compound; symmetry; case; theory; result; expt.
skutterudite Ru4LaSb12; -; -; r²SCAN+DMFT at 600 K with a fixed double counting, paramagnetic; "E_g (DMFT, paramagnetic) 0.0 eV; DMFT mass renormalization 1.04; instantaneous local moment from dynamical mean-field theory 1.379 μB"; band gap = 0 eV (a metal, no gap)
Nb2N3; No. 62; -; r²SCAN+DMFT at 600 K with a fixed double counting, paramagnetic; "E_g (DMFT, paramagnetic) 0.0 eV; DMFT mass renormalization 1.06; largest instantaneous local magnetic moment along one axis from DMFT 1.51 μB; DMFT long-time local moment along one axis in the paramagnetic state, maximum over sites 0.04 μB"; -
Ti4FeCoPd3Sn4; P42mc; double counting: fixed, bands: r2scan, kelvin: 600; r²SCAN+DMFT at 600 K with a fixed double counting, paramagnetic; "E_g (DMFT, paramagnetic) 0.0 eV; DMFT long-time local moment along one axis in the paramagnetic state, maximum over sites 1.14 μB; largest instantaneous local magnetic moment along one axis from DMFT 1.95 μB"; -
GaCr6MgLiC3; No. 40; double counting: fixed, bands: pbesol, kelvin: 600; PBEsol+DMFT at 600 K with a fixed double counting, paramagnetic; "E_g (DMFT, paramagnetic) 0.0 eV; DMFT mass renormalization 1.67; Sommerfeld parameter γ per f.u. in dynamical mean-field theory (DMFT) 65.7 mJ/(mol K²); DMFT long-time local moment along one axis in the paramagnetic state, maximum over sites 0.83 μB; largest instantaneous local magnetic moment along one axis from DMFT 2.21 μB"; -
AlTaTiC; No. 186; -; PBEsol+DMFT at 600 K with a fixed double counting, paramagnetic; "E_g (DMFT, paramagnetic) 0.0 eV; DMFT mass renormalization 1.07; Sommerfeld parameter γ per f.u. in dynamical mean-field theory (DMFT) 3.0 mJ/(mol K²); largest instantaneous local magnetic moment along one axis from DMFT 1.56 μB; DMFT long-time local moment along one axis in the paramagnetic state, maximum over sites 0.06 μB"; -
Ga3Pd4Co; No. 55; double counting: fixed, bands: pbesol, kelvin: 600; PBEsol+DMFT at 600 K with a fixed double counting, paramagnetic; "E_g (DMFT, paramagnetic) 0.0 eV; DMFT mass renormalization 1.66; Sommerfeld parameter γ per f.u. in dynamical mean-field theory (DMFT) 13.1 mJ/(mol K²); DMFT long-time local moment along one axis in the paramagnetic state, maximum over sites 0.59 μB; largest instantaneous local magnetic moment along one axis from DMFT 1.52 μB"; -
Ti4Fe4La8GeAsP2N12; No. 25; double counting: fixed, bands: pbesol, kelvin: 600; PBEsol+DMFT at 600 K with a fixed double counting, paramagnetic; "E_g (DMFT, paramagnetic) 0.0 eV; DMFT mass renormalization 2.11; Sommerfeld parameter γ per f.u. in dynamical mean-field theory (DMFT) 67.5 mJ/(mol K²); DMFT long-time local moment along one axis in the paramagnetic state, maximum over sites 1.01 μB; largest instantaneous local magnetic moment along one axis from DMFT 2.04 μB"; -
NiHfSi; No. 62; double counting: fixed, bands: r2scan, kelvin: 600; r²SCAN+DMFT at 600 K with a fixed double counting, paramagnetic; "E_g (DMFT, paramagnetic) 0.0 eV; DMFT mass renormalization 1.12; Sommerfeld parameter γ per f.u. in dynamical mean-field theory (DMFT) 0.9 mJ/(mol K²); DMFT long-time local moment along one axis in the paramagnetic state, maximum over sites 0.00 μB; largest instantaneous local magnetic moment along one axis from DMFT 0.99 μB"; -
Ni3CsS4; No. 191; double counting: fixed, kelvin: 600; PBEsol+DMFT at 600 K with a fixed double counting, paramagnetic; "E_g (DMFT, paramagnetic) 0.0 eV; DMFT mass renormalization 1.40; Sommerfeld parameter γ per f.u. in dynamical mean-field theory (DMFT) 32.5 mJ/(mol K²); DMFT long-time local moment along one axis in the paramagnetic state, maximum over sites 0.20 μB; largest instantaneous local magnetic moment along one axis from DMFT 1.01 μB"; -
Pd4TiSc3Sb4; No. 215; double counting: fixed, bands: pbesol, kelvin: 600; PBEsol+DMFT at 600 K with a fixed double counting, paramagnetic; "E_g (DMFT, paramagnetic) 0.0 eV; DMFT mass renormalization 1.30; Sommerfeld parameter γ per f.u. in dynamical mean-field theory (DMFT) 17.7 mJ/(mol K²); DMFT long-time local moment along one axis in the paramagnetic state, maximum over sites 0.64 μB; largest instantaneous local magnetic moment along one axis from DMFT 1.70 μB"; -
Cr4KO8; No. 87; double counting: following, bands: r2scan, kelvin: 600; r²SCAN+DMFT at 600 K, paramagnetic; "E_g (DMFT, paramagnetic) 0.0 eV; DMFT local moment m_loc on long timescales 2.15 μB; instantaneous local moment from dynamical mean-field theory 2.49 μB"; -
Co4Fe3Ge; No. 123; double counting: fixed, bands: r2scan, kelvin: 600; r²SCAN+DMFT at 600 K with a fixed double counting, paramagnetic; "E_g (DMFT, paramagnetic) 0.0 eV; DMFT long-time local moment along one axis in the paramagnetic state, maximum over sites 2.50 μB; largest instantaneous local magnetic moment along one axis from DMFT 2.74 μB"; -
CoPt3; Pm-3m; -; PBEsol+DMFT at 600 K with a fixed double counting, paramagnetic; "E_g (DMFT, paramagnetic) 0.0 eV; largest instantaneous local magnetic moment along one axis from DMFT 1.98 μB; DMFT long-time local moment along one axis in the paramagnetic state, maximum over sites 1.74 μB"; -
half-Heusler SnPtMn; No. 216; -; PBEsol+DMFT at 600 K with a fixed double counting, paramagnetic; "E_g (DMFT, paramagnetic) 0.0 eV; largest instantaneous local magnetic moment along one axis from DMFT 4.01 μB; DMFT long-time local moment along one axis in the paramagnetic state, maximum over sites 3.90 μB"; -
Cu7Ni; No. 225; -; PBEsol+DMFT at 600 K with a fixed double counting, paramagnetic; "E_g (DMFT, paramagnetic) 0.0 eV; DMFT mass renormalization 1.20; Sommerfeld parameter γ per f.u. in dynamical mean-field theory (DMFT) 7.1 mJ/(mol K²); largest instantaneous local magnetic moment along one axis from DMFT 0.95 μB; DMFT long-time local moment along one axis in the paramagnetic state, maximum over sites 0.10 μB"; -
trititanium aluminide; No. 194; -; PBEsol+DMFT at 600 K with a fixed double counting, paramagnetic; "E_g (DMFT, paramagnetic) 0.0 eV; DMFT mass renormalization 1.23; Sommerfeld parameter γ per f.u. in dynamical mean-field theory (DMFT) 7.5 mJ/(mol K²); largest instantaneous local magnetic moment along one axis from DMFT 1.67 μB; DMFT long-time local moment along one axis in the paramagnetic state, maximum over sites 0.17 μB"; band gap = 0 eV (metallic, no gap)
Fe2MnAl; I4/mmm; -; r²SCAN+DMFT at 600 K with a fixed double counting, paramagnetic; "E_g (DMFT, paramagnetic) 0.0 eV; largest instantaneous local magnetic moment along one axis from DMFT 2.84 μB; DMFT local moment m_loc on long timescales 2.32 μB"; -
Sn4CoK3; No. 59; double counting: fixed, bands: pbesol, kelvin: 600; PBEsol+DMFT at 600 K with a fixed double counting, paramagnetic; "E_g (DMFT, paramagnetic) 0.0 eV; DMFT long-time local moment along one axis in the paramagnetic state, maximum over sites 1.89 μB; largest instantaneous local magnetic moment along one axis from DMFT 1.97 μB"; -
Ni5Si3; No. 193; -; PBEsol+DMFT at 600 K with a fixed double counting, paramagnetic; "E_g (DMFT, paramagnetic) 0.0 eV; DMFT mass renormalization 1.21; Sommerfeld parameter γ per f.u. in dynamical mean-field theory (DMFT) 9.7 mJ/(mol K²); largest instantaneous local magnetic moment along one axis from DMFT 0.96 μB; DMFT long-time local moment along one axis in the paramagnetic state, maximum over sites 0.04 μB"; -
Fe7Al8; C2/m; -; PBEsol+DMFT at 600 K with a fixed double counting, paramagnetic; "E_g (DMFT, paramagnetic) 0.0 eV; largest instantaneous local magnetic moment along one axis from DMFT 2.12 μB; DMFT long-time local moment along one axis in the paramagnetic state, maximum over sites 1.46 μB"; -
monoclinic potassium trifluorochromate(II); -; u: 3.0, double counting: following, bands: pbesol, kelvin: 600; PBEsol+DMFT at 600 K with U = 3 eV, paramagnetic; "E_g (DMFT, paramagnetic) 1.9 eV; DMFT long-time local moment along one axis in the paramagnetic state, maximum over sites 3.91 μB; largest instantaneous local magnetic moment along one axis from DMFT 3.95 μB"; -
Ti4Cr2Al2Sr7Si2O17; No. 139; double counting: following, bands: pbesol, kelvin: 600; PBEsol+DMFT at 600 K, paramagnetic; "E_g (DMFT, paramagnetic) 0.0 eV; DMFT local moment m_loc on long timescales 2.79 μB; instantaneous local moment from dynamical mean-field theory 3.26 μB"; -
Nb2Cr2Mn2Ga3C3; C2/c; double counting: fixed, bands: r2scan, kelvin: 600; r²SCAN+DMFT at 600 K with a fixed double counting, paramagnetic; "E_g (DMFT, paramagnetic) 0.0 eV; DMFT long-time local moment along one axis in the paramagnetic state, maximum over sites 1.26 μB; largest instantaneous local magnetic moment along one axis from DMFT 2.31 μB"; -